Task: estimate the r2SCAN meta-GGA result for KTa2Nb2O6 in No. 123.
Answer: chroma C* 4, lightness L* 68, redness a* -3, yellowness b* 2 and least plasma energy over polarisations 3.22 eV

Task: estimate the r2SCAN meta-GGA result for the (11-21) surface plane of KPd3In2 in No. 191.
Answer: surface energy 0.89 J/m2

Task: estimate the r2SCAN meta-GGA result for Mg3In2N in No. 164.
Answer: phonon-limited resistivity at 300 K along the best direction 13.67 μΩ cm, ratio of the highest to the lowest resistivity by direction 13.16, phonon-limited resistivity at 77 K by Ziman's formula in r2SCAN 4.09 μΩ cm, rise of the phonon-limited resistivity with temperature at 300 K in r2SCAN 0.349 % per K, Drude lifetime of the electrons at 300 K in r2SCAN 9.9 fs and plasma energy in r2SCAN 5.01 eV

Task: estimate the GW (G0W0@PBE) result for FeAsCl in Pmn21 (at 5 GPa).
Answer: theoretical band gap 0.45 eV

Task: estimate the r2SCAN meta-GGA result for Na2MgF4 in No. 139.
Answer: electronic permittivity by r2SCAN 1.82

Task: estimate the r2SCAN meta-GGA result for Ag2SrGeS4 in No. 23.
Answer: net magnetic moment 0.00 μB/atom

Q: What does DFT (PBEsol) give for LiBC in No. 194 (+1% [1-100] uniaxial strain)?
A: The lattice constant a is 2.759 Å, the lattice constant c is 6.944 Å, the density is 2.172 g/cm³, the mean distance to the nearest neighbour is 1.839 Å, the shortest distance from B to its first shell of neighbours is 1.584 Å and the longest distance from B to its first shell of neighbours is 1.596 Å.
As measured, unstrained LiBC (P63/mmc) has a = 2.75, c = 7.054 Å (Rietveld refinement of powder diffraction).

Q: What does PBEsol+DMFT at 600 K with a fixed double counting, paramagnetic give for LaCoSb2 in P4/nmm (double counting: fixed, kelvin: 600)?
A: The paramagnet's gap by DMFT is 0.0 eV, the mass enhancement by DMFT is 2.2, the electronic heat capacity coefficient γ by DMFT, per formula unit is 22.5 mJ/(mol K²), the paramagnet's largest lasting local moment along one axis by DMFT is 0.7 μB and the largest instantaneous local moment along one axis by DMFT is 1.51 μB.

Task: estimate the DFT (PBE) result for LaAsTe3 in No. 11.
Answer: formation energy -0.73 eV/atom

Q: What does LAK give for W2Si3 in No. 139 (remark: doubtful: it includes the strain energy of another functional's geometry)?
A: The formation energy is 0.05 eV/atom.

Task: estimate the B3LYP result for a neutral P-on-S antisite defect (site 2 of 3) in AsPS3 in No. 14 (40-site supercell).
Answer: theoretical gap between filled and empty levels 1.589 eV, net spin moment of the cell 1 μB and largest spin moment on one atom 0.300 μB

Task: estimate the r2SCAN meta-GGA result for Th2SnO2 in No. 139.
Answer: formation energy -2.76 eV/atom

Q: What does DFT-LDA give for RuNiCu2Al4 in No. 65?
A: The density of states within about 0.4 eV of the Fermi level is 0.388 states/eV per atom.

Task: estimate the Boltzmann equation in r2SCAN result for PrSmO2Te in No. 129 (temperature: 300).
Answer: mean lattice thermal conductivity at 300 K by the Boltzmann equation in r2SCAN 6.30 W/(m K), lattice thermal conductivity in r2SCAN at 300 K in the worst direction 2.53 W/(m K), ratio of the lattice thermal conductivity in r2SCAN at 300 K in the best direction to that in the worst 3.2, mean width of the phonons, as a share of their frequency, in r2SCAN at 300 K 1.4 % and share of the lattice thermal conductivity that is tunnelling between modes at 300 K by the Boltzmann equation in r2SCAN 2 %

Q: What does PET-OMAD-S (machine-learned potential) give for Sn5Si3 in No. 215?
A: The volume is 28.7 Å³/atom.

Task: estimate the r2SCANh result for MgTiO2 in P63/mmc.
Answer: theoretical least direct gap 2.16 eV, density 4.67 g/cm³ and energy above competing phases 49 meV/atom

Q: What does r2SCAN+rVV10 give for NaBiSn2Te4 in R-3m?
A: The theoretical least direct gap is 0.54 eV.

Task: estimate the r2SCAN meta-GGA result for K2HgTiO4 in No. 38.
Answer: electronic permittivity 4.21, lowest optical vibration at Γ 89 cm⁻¹, highest vibration at Γ, with the longitudinal shift 777 cm⁻¹ and mean frequency of the polar vibrations 219 cm⁻¹

Task: estimate the mBJ result for LiBeSb in No. 129.
Answer: hole mass (harmonic mean over directions) 0.257 m_e

Task: estimate the DFT-LDA result for CuZn in No. 227.
Answer: volume 11.8 Å³/atom
When CuZn (Pm-3m) is measured, the volume is 12.77 Å³/atom (diffraction).

Task: estimate the DFT (PBE) result for HfZrO4 in No. 113.
Answer: volume 12.9 Å³/atom

Task: estimate the DFT (PBEsol) result for HfTaNb2N4 in No. 99.
Answer: density of states within about 0.2 eV of the Fermi level 0.391 states/eV per atom, shear modulus (Hill average) 141.0 GPa, Young's modulus (Hill average) 368.9 GPa, elastic constant C11 515.3 GPa, elastic constant C12 289.1 GPa and elastic constant C13 186.0 GPa

Q: What does DFT (PBEsol) give for MoPd3 in I4/mmm (on the lattice of NbPd3)?
A: The density of states within about 0.2 eV of the Fermi level is 0.807 states/eV per atom, the mean Fermi velocity is 3.573 10⁵ m/s, the Drude plasma energy (mean over directions) is 4.558 eV, the Drude plasma energy (in the basal plane) is 5.223 eV, the Drude plasma energy (along c) is 2.785 eV and the resistivity times mean free path, ρλ (mean over directions) is 9.783 10⁻¹⁶ Ω m².

Q: What does r2SCAN+rVV10 give for Li2AuBi in Cmcm?
A: The shear modulus is 16 GPa and the Young's modulus is 41 GPa.